Calculated properties

Calculations on trigonal UGd2O6 in No. 164 with r2SCAN yield a density of 9.09 g/cm³, an energy above competing phases of 10 meV/atom and a cohesive energy of 7.06 eV/atom.
With r2SCAN+rVV10, we obtain for tetragonal ScSbO in No. 129 a density of 5.79 g/cm³, a cohesive energy of 5.55 eV/atom and a states at Fermi level of 0.293 per eV per atom.
With r2SCAN, we obtain for orthorhombic MnLaN2 in No. 59 a density of 6.86 g/cm³, an energy above competing phases of -43 meV/atom and a cohesive energy of 5.33 eV/atom.
With r2SCAN+rVV10, we obtain for hexagonal AlIn2AsP2 in No. 186 a density of 4.46 g/cm³, an energy above competing phases of 37 meV/atom and a cohesive energy of 3.64 eV/atom.
Calculations on monoclinic CuNCO in No. 6 with rev-vdW-DF2 yield a density of 3.878 g/cm³, a mean distance to the nearest neighbour of 1.420 Å, a lattice constant a of 3.184 Å, a lattice constant b of 5.360 Å, a lattice constant c of 5.389 Å and a β of the conventional cell of 100.6 °.
Calculations on amorphous HfO2-TeO2 (42 mol% HfO2, balance TeO2) with r2SCAN+rVV10 (remark: a learned potential made the glass) yield a density of 6.58 g/cm³.
With r2SCAN, we obtain for orthorhombic zirconia in No. 60 (without spin polarization) a density of 5.48 g/cm³ and a cohesive energy of 7.49 eV/atom. As measured, ZrO2 (monoclinic, P21/c) has a density of 5.89 g/cm³ (298 K). As measured, ZrO2 (phase not stated) has a cohesive energy of 7.6 eV per atom.
With r2SCAN, we obtain for ilmenite-type sodium niobate in No. 148 a density of 4.251 g/cm³, a mean distance to the nearest neighbour of 1.983 Å, a lattice constant a of 5.342 Å, a lattice constant c of 15.54 Å and a mean distance from the Na site to its 6 nearest neighbours of 2.401 Å. In experiments on it, a = 5.343, c = 15.649 Å (time-of-flight powder neutron diffraction). In experiments on NaNbO3 (orthorhombic, Pbcm), the density is 4.55 g/cm³.